fcc Pb was studied in r2SCAN, where its plasma frequency ω_p equals 9.42 eV, its rms Fermi velocity ⟨v_F²⟩^(1/2) equals 14.6 ×10⁵ m/s and its product of resistivity and mean free path equals 8.19 ×10⁻¹⁶ Ω m². As measured, it has a plasma energy of 7.36 eV (Drude fit by eye to infrared optical constants).

InRuLa2C in P4/mmm was studied in r2SCAN, where its plasma frequency ω_p equals 3.88 eV, its rms Fermi velocity ⟨v_F²⟩^(1/2) equals 5.11 ×10⁵ m/s, its product of resistivity and mean free path equals 17.9 ×10⁻¹⁶ Ω m², its minimum plasma frequency equals 3.77 eV, its ħω_p (max) equals 4.09 eV and its ρλ along the most favorable axis equals 15.6 ×10⁻¹⁶ Ω m².

CoSmAsO in P4/nmm was studied in r2SCAN, where its plasma frequency ω_p equals 3.42 eV, its rms Fermi velocity ⟨v_F²⟩^(1/2) equals 5.53 ×10⁵ m/s, its product of resistivity and mean free path equals 23.3 ×10⁻¹⁶ Ω m², its minimum plasma frequency equals 0.54 eV, its ħω_p (max) equals 4.17 eV and its ρλ along the most favorable axis equals 15.7 ×10⁻¹⁶ Ω m².

Nb4GeB2P in P-6m2 was studied in r2SCAN, where its plasma frequency ω_p equals 3.64 eV, its rms Fermi velocity ⟨v_F²⟩^(1/2) equals 4.42 ×10⁵ m/s, its product of resistivity and mean free path equals 18.3 ×10⁻¹⁶ Ω m², its minimum plasma frequency equals 2.75 eV, its ħω_p (max) equals 4.96 eV and its ρλ along the most favorable axis equals 11.3 ×10⁻¹⁶ Ω m².